LaCoNiP$_2$(100) slab (I-4m2), t$_{film}$ = 7.6 Å / PBEsol+DMFT / linear specific heat coefficient γ: 10.715 mJ/(mol K²)
Fe$_2$CoRu$_5$Ga$_8$ (I4/mmm) / PBEsol+DMFT / linear specific heat coefficient γ: 90.61 mJ/(mol K²)
Mg$_4$Rh$_2$Ag$_3$(10-10) slab (P-3m1), t$_{film}$ = 11.5 Å / PBEsol+DMFT / linear specific heat coefficient γ: 6.201 mJ/(mol K²)
TiS$_2$ (Pa-3) / PBEsol+DMFT / linear specific heat coefficient γ: 1.056 mJ/(mol K²) [measured: TiS2 (P-3m1): Sommerfeld coefficient = 0.81 mJ/(mol K²) (metallic, degenerate sample, low-temperature heat capacity)]
NiRhPdGa (F-43m), under biaxial strain of +2% in the (001) plane / PBEsol+DMFT / linear specific heat coefficient γ: 35.496 mJ/(mol K²)
Co$_2$Cu$_3$Al$_4$ (Pmmm) / PBEsol+DMFT / linear specific heat coefficient γ: 89.676 mJ/(mol K²)
CuCo$_2$Sn$_2$ (Pmma), under biaxial strain of -0.8% in the (100) plane / PBEsol+DMFT / linear specific heat coefficient γ: 13.320 mJ/(mol K²)
NbW2MoS8 (Pmm2) / PBEsol+DMFT / linear specific heat coefficient γ: 6.77 mJ/(mol K²)
Zr$_6$Cr$_3$Ir$_2$Pd (Cmmm) / PBEsol+DMFT / linear specific heat coefficient γ: 47.04 mJ/(mol K²)
ZrNbGaC (P-6m2), P-6m2 order with 33% unlike pairs / PBEsol+DMFT / linear specific heat coefficient γ: 3.204 mJ/(mol K²)
TiAl$_2$ (Cmmm) / PBEsol+DMFT / linear specific heat coefficient γ: 3.159 mJ/(mol K²)
Nb$_2$Ru$_7$Co$_3$ (Pm) / PBEsol+DMFT / linear specific heat coefficient γ: 38.45 mJ/(mol K²)
LaNiSn (P6$_3$/mmc) / PBEsol+DMFT / linear specific heat coefficient γ: 9.063 mJ/(mol K²) [measured: LaNiSn (Pnma): Sommerfeld coefficient = 11.4 mJ/(mol K²) (at low temperatures, from the heat capacity)]
Ir$_2$CoZn, slab cut parallel to the (110) plane, thickness of about 8 Å, with substitution of the outermost Co by Ru / PBEsol+DMFT / linear specific heat coefficient γ: 16.228 mJ/(mol K²)
LuVS$_4$ (C2/c) / PBEsol+DMFT / linear specific heat coefficient γ: 0.984 mJ/(mol K²)
ZrTi$_5$Sn$_2$O (Cm) / PBEsol+DMFT / linear specific heat coefficient γ: 27.396 mJ/(mol K²)
Ti$_6$Pb$_2$O (P-3m1) / PBEsol+DMFT / linear specific heat coefficient γ: 30.690 mJ/(mol K²)
Ti$_2$ZnAl$_3$ (P6$_3$/mmc) / PBEsol+DMFT / linear specific heat coefficient γ: 11.532 mJ/(mol K²)
MnP-type NiSi (Pnma), +2% uniaxial strain along [100] / PBEsol+DMFT / linear specific heat coefficient γ: 1.202 mJ/(mol K²) [measured: unstrained NiSi (Pnma): Sommerfeld coefficient = 1.73 mJ/(mol K²)]
Cu2C3S3 (P-1), at 6 GPa / PBEsol+DMFT / linear specific heat coefficient γ: 5.592 mJ/(mol K²)
Sc$_3$MoRu$_2$ (P4/mmm) / PBEsol+DMFT / linear specific heat coefficient γ: 14.976 mJ/(mol K²)
Gd$_2$Rh$_6$BC (Fm-3m) / PBEsol+DMFT / linear specific heat coefficient γ: 19.35 mJ/(mol K²)
Ta$_2$MoCrN$_4$(11-20) slab (P-6m2), t$_{film}$ = 4.2 Å / PBEsol+DMFT / linear specific heat coefficient γ: 13.568 mJ/(mol K²)
NiIn2 (I4/mcm) / PBEsol+DMFT / linear specific heat coefficient γ: 3.138 mJ/(mol K²)